KEuAlNbO6 (P1, No. 1) by the free ion's multiplets => free f ion's effective moment at 300 K 3.1 μB
nickel chromate (NiCrO4) (Cmcm, No. 63) by PBE => energy of formation -1.45 eV per atom
barium azide (BaN6) (P63/m, No. 176), wavelength: 800, thickness: 10 by PBEsol, for the best-conducting or the mean polarisation (remark: above a zero of ε1 at 0.38 eV that is too damped to count) => energy of the lowest plasmon for the best-conducting or the mean polarisation 1.17 eV
AgHgGaSe3 (C2221, No. 20) by HSE06 => calculated least direct gap 1.58 eV
RbAu(IO3)4 (C2) by r2SCAN => density 5.34 g/cm³, cohesive energy 2.86 eV/atom
CsNi2Sb2 (I4/mmm, No. 139) by r2SCAN => density 5.97 g/cm³, energy above competing phases 70 meV/atom, cohesive energy 3.29 eV/atom, states at Fermi level 0.51 per eV per atom
ZnTi2SnO6 (P-3) by r2SCAN => density 4.74 g/cm³, energy above competing phases 18 meV/atom, cohesive energy 5.71 eV/atom
SnSi2 (I41/amd, No. 141) by GFN1-xTB (tight binding) (remark: doubtful: it relaxed to a cell whose proportions differ from the given one's by over 8%) => volume 17.7 Å³ per atom
B4C3 (I-43d, No. 220) by r2SCAN => energy of formation 0.19 eV per atom
NaLuO2 (R-3m, No. 166) by r2SCAN => volume 13.1 Å³ per atom
antiperovskite potassium auride oxide by r²SCAN+rVV10 => volume 27.9 Å³ per atom [lab value: volume = 28.78 Å³/atom (diffraction)]
PbAc2Th2O6 (I4/mmm) by PBEsol => density 9.58 g/cm³, states at Fermi level 0.09 per eV per atom
YGaN2 (P-4m2, No. 115) by PW91 => volume 15.1 Å³ per atom
AlB2-type HfB2 (P6/mmm) by LDA (VWN) => density of states within about 0.2 eV of the Fermi level 0.102 states/eV per atom
NbWS4 (Cm, No. 8), nanosheet, 2-layer slab by PBE => work function 5.91 eV
TiNbC2 (R-3m, No. 166) by r2SCAN => bulk modulus 287 GPa
SrSiTeO6 (P312, No. 149) by r2SCAN => volume 12.8 Å³ per atom
CdTe with Ag impurities at 10^19.5 cm⁻³, grown at 900 °C under conditions corresponding to 1 on a scale from anion-poor (0) to anion-rich (1) by HSE (33% exact exchange) defect energies in mass action (remark: in holes, at the solubility limit) => log10 of the doping limit per cm³ 19.53
Cu2AlGaSe4 (I-4) by PET-OMAD-S (machine-learned potential) => bulk modulus 69 GPa
MgO2 (Pa-3) by HSEsol => net moment 0.00 μB per atom
Ti2HfCN2 (I4/mmm, No. 139) by r2SCAN => elastic constant C33 616.1 GPa, elastic constant C44 188.6 GPa, Drude plasma energy (mean over directions) 6.231 eV, Drude plasma energy (in the basal plane) 6.044 eV, Drude plasma energy (along c) 6.590 eV, resistivity times mean free path, ρλ (mean over directions) 8.517 10⁻¹⁶ Ω m²
TlLaMnO4 (P4/nmm, No. 129), double counting: following, kelvin: 600 by PBEsol+DMFT at 600 K, paramagnetic => paramagnet's gap by DMFT 0.9 eV, paramagnet's largest lasting local moment along one axis by DMFT 2.9 μB, largest instantaneous local moment along one axis by DMFT 3.14 μB
BaZn2 (Imma) by r²SCAN+rVV10, from the optical spectrum => plasma energy of the free electrons 3.70 eV
orthorhombic lithium thioindate by HSE06+D3 => calculated least direct gap 3.47 eV, density 3.57 g/cm³ [lab value: band gap = 3.54 eV (single crystal), density = 3.44 g/cm³ (single crystal, annealed, rose-coloured)]